First-principles data

Task: estimate the r²SCAN result for Mg3HgS3Te in R3m (using the HgCd3S3Te cell parameters).
Answer: shear modulus (Hill average) 18.66 GPa, Young's modulus (Hill average) 47.88 GPa, elastic constant C11 66.92 GPa, elastic constant C12 23.63 GPa and elastic constant C13 19.49 GPa

Task: estimate the r2SCAN+rVV10 result for a-Si0.77La0.23O0.563N0.881 (remark: a learned potential made the glass).
Answer: density 3.879 g/cm³, Young's modulus 128.199 GPa, mean coordination of the cations 4.667, mean bond length 2.014 Å and formation energy -1.975 eV/atom

Task: estimate the r²SCAN result for Ga2Sc4O in P2_1/m.
Answer: reflectance (450 nm) 42 %, reflectance (550 nm) 49 %, reflectance (633 nm) 55 % and reflectance (650 nm) 56 %

Q: What does B3LYP give for Si2ON2 in Cmc2_1?
A: The calculated band gap is 6.82 eV.

Q: What does r²SCAN give for ordered ZnS0.2Se0.8 in I-4m2 (remark: without LO-TO splitting)?
A: The highest zone-center phonon is 302 cm-1.

Q: What does r²SCAN give for Cu2TiP in I4_1/amd?
A: The reflectance (450 nm) is 49 %, the reflectance (550 nm) is 53 %, the reflectance (633 nm) is 54 % and the reflectance (650 nm) is 54 %.

Q: What does r2SCAN+rVV10 with HSE06 band edges give for cubic calcium oxide (100) covered by tetragonal niobium phosphide (001) (remark: this method failed a lab check: a barrier's change between two metals on one substrate)?
A: The electron barrier is 1.62 eV and the hole barrier is 3.69 eV.

Q: What does r²SCAN give for La6PdCu in I4/mmm?
A: The field gradient Vzz (Pd) is -2.44 ×10²¹ V/m², the field gradient's asymmetry (Pd) is 0.00, the quadrupole coupling size (Pd) is 38.9 MHz, the highest NQR line (Pd) is 11.7 MHz, the field gradient Vzz (Cu) is -2.40 ×10²¹ V/m² and the field gradient's asymmetry (Cu) is 0.00.

Q: What does r2SCAN+rVV10 give for amorphous 72.2SnO2–11.1In2O3–16.7WO3 (mol%) (remark: a learned potential made the glass)?
A: The mean Born charge (In) is 3.47 e, the mean Born charge (O) is -2.08 e, the mean Born charge (Sn) is 4.19 e and the mean Born charge (W) is 5.78 e.

Task: estimate the r2SCAN+SOC result for Y3Mg2 in P4/mmm.
Answer: density of states within about 0.4 eV of the Fermi level 1.143 states/eV per atom

Q: What does HSE give for a Bi substitutional on Nb (Bi_{Nb}) in a-Nb28.57O71.43 (mean value for the sites sampled) (remark: this method failed its lab check; a learned potential made the glass)?
A: The transition level above valence band (+1/0) is 1.79 eV, the transition level below conduction band (+1/0) is 2.53 eV, the transition level above valence band (-1/-2) is 1.29 eV, the transition level below conduction band (-1/-2) is 3.02 eV, the transition level above valence band (0/-2) is 1.97 eV and the transition level below conduction band (0/-2) is 2.34 eV.

Task: estimate the r2SCAN, against HSE06's band edges result for a Sc substitutional on Zn (Sc_{Zn}) in ZnAs2O4 in P4_2/mbc.
Answer: defect's donor level, below the conduction-band bottom 1.03 eV, defect's acceptor level, above the valence-band top 3.46 eV and defect's deepest level, from the nearer band edge 1.03 eV

Task: estimate the r2SCAN+U+rVV10 result for Fe4Cu3NdO12 in Im-3.
Answer: density 6.19 g/cm³ and energy above competing phases 15 meV/atom

Q: What does r2SCAN+rVV10 give for AgGa2Te4 in R-3m?
A: The formation energy is -0.24 eV/atom.

Q: What does r²SCAN give for crystalline Al3Hf on amorphous ZrO2 with 2 O/nm² between them (remark: a learned potential made the glass)?
A: The work function of the parted electrode is 4.077 eV and the unrelaxed work of separation is 3.197 J/m².

Task: estimate the r²SCAN result for Hf5Sc3As8 in R-3m.
Answer: field gradient Vzz (Sc) -0.35 ×10²¹ V/m², field gradient's asymmetry (Sc) 0.51, quadrupole coupling size (Sc) 1.85 MHz and highest NQR line (Sc) 0.385 MHz

Task: estimate the r2SCAN+U result for FeCaTeO6 in P-31c (remark: Force constants that were fitted to randomly displaced supercells do give a clearly imaginary mode, which these waves may have missed).
Answer: vibrational free energy (50 K) 70 meV/atom, vibrational free energy (100 K) 69 meV/atom, vibrational free energy (200 K) 61 meV/atom, vibrational free energy (298 K) 46 meV/atom, vibrational free energy (600 K) -35 meV/atom and vibrational free energy (1000 K) -198 meV/atom

Q: What does rVV10 give for PdSe in P6_3mc?
A: The formation energy is -0.05 eV/atom.

Q: What does r²SCAN give for RhFeTi2 in Fm-3m?
A: The reflectance (450 nm) is 49 %, the reflectance (550 nm) is 57 %, the reflectance (633 nm) is 58 % and the reflectance (650 nm) is 59 %.

Q: What does r2SCAN+rVV10 give for InAsSSe2 in P3m1?
A: The lattice constant a is 3.823 Å, the lattice constant c is 9.225 Å, the density is 5.399 g/cm³, the mean distance to the nearest neighbour is 2.650 Å and the mean distance from S to its 6 nearest neighbours is 2.773 Å.

Task: estimate the r²SCAN result for Ru3MgSc4 in P4/mmm.
Answer: electrons per atom (filled shells, Sc 3d) 1.8, band centre from the Fermi level (filled shells, Sc 3d) -1.78 eV, electrons per atom (filled shells, Ru 4d) 7.6 and band centre from the Fermi level (filled shells, Ru 4d) -1.85 eV

Task: estimate the HSE result for Zn2TiO4 in P4322 (+0.75% biaxial strain in the (001) plane).
Answer: lattice constant a 6.059 Å, lattice constant c 8.336 Å, density 5.266 g/cm³, mean distance to the nearest neighbour 1.955 Å, shortest distance from Zn to its first shell of neighbours 1.990 Å and longest distance from Zn to its first shell of neighbours 2.175 Å
Measurements on unstrained Zn2TiO4 (P4322) find a = 6.007, c = 8.415 Å (powder XRD). Measurements on unstrained Zn2TiO4 (spinel, Fd-3m) find a density of 5.12 g/cm³.

Task: estimate the GGA-PBEsol result for Rb3At2IBr3Cl3 in Cm.
Answer: formation energy -1.16 eV/atom

Task: estimate the r²SCAN result for Al2GaCu9 in P4/mmm.
Answer: states at the Fermi level per eV per atom of its element (Cu 3d) 0.097, states at the Fermi level per eV per atom of its element (Ga 4s) 0.071, states at the Fermi level per eV per atom of its element (Ga 4p) 0.53 and states at the Fermi level per eV per atom of its element (Al 3p) 0.49

Q: What does HSE give for Na2AgF3 in P-3m1?
A: The electron effective mass is 0.74 m_e.

Task: estimate the r2SCAN+rVV10 result for a-Ge50Se30Te20 (remark: a learned potential made the glass).
Answer: density 5.04 g/cm³

Task: estimate the r2SCAN+U result for NaTl2MoF6 in Fm-3m.
Answer: formation energy -2.56 eV/atom

Task: estimate the r2SCAN, of the electrons alone, at long wavelengths result for ZrBa3S5 in P4/mmm.
Answer: birefringence 0.151 and refractive index 2.426

Q: What does r2SCAN+U and HSE06 give for NaMnFe2(PO4)3 in C2/c?
A: The highest polar longitudinal frequency is 1182 cm-1.

Task: estimate the r²SCAN result for AuAgZr in P-6m2.
Answer: electrons per atom (filled shells, Zr 4d) 3.2, band centre from the Fermi level (filled shells, Zr 4d) -1.86 eV, electrons per atom (filled shells, Ag 4d) 9.7, band centre from the Fermi level (filled shells, Ag 4d) -5.05 eV, electrons per atom (filled shells, Au 5d) 9.6 and band centre from the Fermi level (filled shells, Au 5d) -4.79 eV

Q: What does r²SCAN give for Y2CF2 in P-3m1 (temperature: 600 K)?
A: The lattice thermal conductivity (a) is 4.2 W/(m K), the lattice thermal conductivity (b) is 4.2 W/(m K) and the lattice thermal conductivity (c) is 2.6 W/(m K).

Q: What does r2SCAN+U give for SrVB2O6 in P-1?
A: The electrons per atom (filled shells, V 3d) is 2.9, the band centre from the valence band top (filled shells, V 3d) is -3.50 eV, the electrons per atom (filled shells, B 2p) is 1.0, the band centre from the valence band top (filled shells, B 2p) is -5.44 eV, the electrons per atom (filled shells, O 2p) is 5.0 and the band centre from the valence band top (filled shells, O 2p) is -3.75 eV.